We ran HSE06+D3 on BaAg2Te2 (Pnma) and found that its net spin moment is 0.00 μB per atom.
We ran r²SCAN on MnOsSi2 (P21) and found that its net spin moment is 0.75 μB per atom.
When LiSr2ReN4 (P2_1/m) is calculated with r2SCAN+rVV10, the net spin moment is 0.00 μB per atom.
When Cs4GaAlBi4 (Pnma) is calculated with r²SCAN, the net spin moment is 0.00 μB per atom.
When TiV4Ag (P4/nmm) is calculated with r²SCAN, the net spin moment is 0.00 μB per atom.
We ran r2SCAN+U on Ba2V2F11 (P32) and found that its net spin moment is 0.20 μB per atom.
When CoP (Pnma) is calculated with OFR2, the net spin moment is 0.00 μB per atom.
We ran r²SCAN on Pd4MnNi4 (I4/mmm) and found that its net spin moment is 0.92 μB per atom.
We ran r2SCAN+rVV10 on NbMo3 (Fm-3m) and found that its net spin moment is 0.00 μB per atom.
We ran r²SCAN on Gd2CBr (P6_3/mmc) and found that its net spin moment is 3.69 μB per atom.
When Sc3ZrO (Cm) is calculated with r²SCAN, the net spin moment is 0.00 μB per atom.
We ran r2SCAN+rVV10 on hexagonal CsCdCl3 and found that its net spin moment is 0.00 μB per atom.
When In2P2Se3S5 (P2) is calculated with HSE06+D3, the net spin moment is 0.00 μB per atom.
When K5Au3Hf4O12 (P-62m) is calculated with r²SCAN, the net spin moment is 0.00 μB per atom.
We ran r²SCAN on VMoPd3 (C2/m) and found that its net spin moment is 0.00 μB per atom.
When FeCoPdNi (P2/m) ((001) biaxial strain, ε = +0.5%) is calculated with LAK (remark: doubtful: the run may have ended in a false, metastable or unconverged electronic or spin state), the net spin moment is 1.48 μB per atom. In experiments on unstrained FeCoPdNi (alloy, Fm-3m), the saturation moment per atom is 1.453 μB (50 K, isothermal magnetization).